Computed values

* fcc Ca (space group Fm-3m), at 1 GPa: MEAM (force field) volume 41.4 Å³ per atom; vs experimental value: Ca (Fm-3m) at ambient pressure: volume 43.93 Å³/atom (298 K, diffraction)
* Zr$_2$OsPtSb$_2$ (space group P$\bar{4}$m2): r2SCAN+rVV10 volume 21.2 Å³ per atom
* Hf (space group Fm-3m): PBEsol volume 21.5 Å³ per atom; vs experimental value: Hf (P63/mmc): volume 22.35 Å³/atom (diffraction)
* Li$_8$Te$_3$S (space group Pm$\bar{3}$m): PBEsol volume 20.4 Å³ per atom
* Zr$_2$HfCN$_2$ (space group P$\bar{3}$m1): r²SCAN volume 12.3 Å³ per atom
* AgH$_4$BiO$_4$ (space group P2/m): PBE+D3(BJ) volume 11.2 Å³ per atom
* MnMg2H7 (space group Imm2): PBEsol volume 7.1 Å³ per atom
* germanium ditelluride (space group Pna2$_1$): HSEsol volume 32.8 Å³ per atom